DFT results

Na2AgAuS2 (space group C2/c) by DFT (r2SCAN) -> magnetization M 0.00 Bohr magnetons per atom
MgSeS (space group Pmn21) by r2SCAN+rVV10 -> magnetization M 0.00 Bohr magnetons per atom
D022-TiGa3 (space group I4/mmm) by DFT (LDA) -> volume 14.8 A^3/atom [experiment: volume 15.75 Å³/atom (diffraction)]
CaLaON (space group P21/c) by DFT (PBE) -> magnetization M 0.00 Bohr magnetons per atom
Be2Br3F (space group P-31m) by DFT (r2SCAN) -> highest Γ-point phonon frequency without LO–TO splitting 865 cm⁻¹, wavenumber of the most intense Raman band in the 120–400 cm⁻¹ region 137 cm⁻¹, scattering efficiency S of the strongest band at Raman shifts from 120 to 400 cm⁻¹ 72.9 10⁻⁹ per cm and steradian, total Raman scattering efficiency in the 120–400 cm⁻¹ range (excluding LO modes) 98.1 10⁻⁹ per cm and steradian, area of the most intense Raman band in the 120–400 cm⁻¹ range as a percentage of the full-spectrum area 51 %
YScN2 (space group P3m1) by DFT (PBE) (remark: doubtful: it includes the strain energy of another functional's geometry) -> ΔE_f -1.67 eV per atom
Rb4O(CN2) (space group C2/m) by hybrid DFT (HSE06) -> calculated energy band gap 2.92 eV
Na2InGaO4 (space group I-4) by hybrid DFT (HSE06) -> magnetization M 0.00 Bohr magnetons per atom